With r2SCAN meta-GGA, we obtain for Zr5CuBi3 in P63/mcm a plasma frequency of 2.86 eV, a rms Fermi velocity of 3.87 ×10⁵ m/s, a resistivity times mean free path of 24.5 ×10⁻¹⁶ Ω m², a lowest plasma frequency of 2.11 eV, a highest plasma frequency of 3.97 eV and a resistivity times mean free path along best axis of 13.3 ×10⁻¹⁶ Ω m². Calculations on LaRu2 on c-BN(110) with r2SCAN meta-GGA yield an interface energy of 2.86 J/m². With r2SCAN+SOC, we obtain for electrons as charge carriers in hexagonal LaSeF in P-6m2, no. 187 a highest power factor over relaxation time (300 K) of 2.5 ×10¹⁰ W/(m K² s), a highest power factor over relaxation time (600 K) of 7.0 ×10¹⁰ W/(m K² s) and a highest power factor over relaxation time (900 K) of 12 ×10¹⁰ W/(m K² s). Calculations on C3H6MoN2O6 in P21/m (at 3 GPa) with rVV10 yield a volume of 10 Å³/atom. In the lab, C3H6MoN2O6 (P21/m) at ambient pressure shows a volume of 10.82 Å³/atom (173 K, diffraction). With DFT (PBEsol), we obtain for Ca6Al2C in C2/m a density of states within about 0.2 eV of the Fermi level of 1.185 states/eV per atom. With HSE06 hybrid DFT, we obtain for tetragonal Ga4Si3O12 in I-42d, no. 122 a calculated least direct gap of 5.95 eV and a calculated band gap with spin-orbit coupling of 5.81 eV. With r2SCAN+rVV10, we obtain for CeO2(111) covered by Rh(001) a spacing of 1.67 Å. With r2SCAN meta-GGA, we obtain for monoclinic SrLaTi2O5N in Pc, no. 7 a density of 5.70 g/cm³, an energy above competing phases of 11 meV/atom and a cohesive energy of 6.62 eV/atom. With r2SCAN meta-GGA, we obtain for VCr2Mn in Immm an interband ε2 (0.5 eV) of 15, an interband ε2 (0.75 eV) of 17, an interband ε2 (1 eV) of 26, an interband ε2 (1.25 eV) of 33, an interband ε2 (1.5 eV) of 32 and an interband ε2 (2 eV) of 28. With HSE06 hybrid DFT, we obtain for GdCuZn2Cr8S16 in R3m a calculated least direct gap of 2.27 eV. With r2SCAN meta-GGA, we obtain for monoclinic Mn2Pd4Au3 in C2/m, no. 12 a states at the Fermi level per eV per atom of its element (Mn 3d) of 0.14, a states at the Fermi level per eV per atom of its element (Pd 4d) of 0.18 and a states at the Fermi level per eV per atom of its element (Au 5d) of 0.063. With optB88-vdW, we obtain for rhombohedral Ga5NP3As in R3m, no. 160 (remark: doubtful: it includes the strain energy of another functional's geometry) an energy of formation of -0.3 eV/atom. Calculations on orthorhombic Dy2InSi2 in Pbam, no. 55 with r2SCAN meta-GGA yield a density of 7.57 g/cm³, an energy above competing phases of 12 meV/atom and a states at Fermi level of 0.29 per eV per atom. With r2SCAN meta-GGA, we obtain for monoclinic NaVTeO5 in P2_1/c, no. 14 an electrons per atom (filled shells, O 2p) of 4.9 and a band centre from the valence band top (filled shells, O 2p) of -2.45 eV. With r2SCAN+SOC, we obtain for rhombohedral Rb3Sc2F9 in R-3c, no. 167 a valence spin splitting of 0.00 meV, a valence spin splitting coefficient α of 0.00 eV Å, a conduction spin splitting of 0.00 meV and a conduction spin splitting coefficient α of 0.00 eV Å. Calculations on B2 VRu in Pm-3m, no. 221 with r2SCAN meta-GGA yield a mean Bader basin volume (V) of 9.3 Å³ and a mean Bader basin volume (Ru) of 17.6 Å³. Calculations on orthorhombic FeIr2Co in Pmmn, no. 59 with DFT (PBEsol) (remark: doubtful) yield a net moment of 0.6 μB/atom. With r2SCAN meta-GGA, we obtain for Ti4Pd in I4/mmm a bulk modulus of 126 GPa. With HSE06 hybrid DFT, we obtain for rhombohedral Ag3VSSe3 in R3m, no. 160 a calculated smallest direct gap of 1.780 eV, a shear modulus (Hill average) of 8.55 GPa, a Young's modulus (Hill average) of 22.44 GPa, an elastic constant C11 of 29.21 GPa, an elastic constant C12 of 12.48 GPa and an elastic constant C13 of 16.27 GPa. Calculations on Ag3ZnCr8Se16 in R3m with r2SCAN meta-GGA yield an energy of formation of -0.7 eV/atom. With r2SCAN meta-GGA, we obtain for orthorhombic Tb3Ir3Ga8 in Immm, no. 71 a mean Bader charge (Tb) of 1.58 e, a mean Bader charge (Ir) of -1.25 e and a mean Bader charge (Ga) of -0.12 e. With MGGAC, we obtain for cubic UCo4Pb in F-43m, no. 216 a density of states within about 0.2 eV of the Fermi level of 0.932 states/eV per atom. With r2SCAN meta-GGA, we obtain for orthorhombic MgTeO3 in Pbca, no. 61 a shear modulus of 32 GPa and a Young's modulus of 80 GPa. With PET-OMat-S (machine-learned potential), we obtain for Zr2Ti2Si3 in C2/m an energy of formation of -0.6 eV/atom.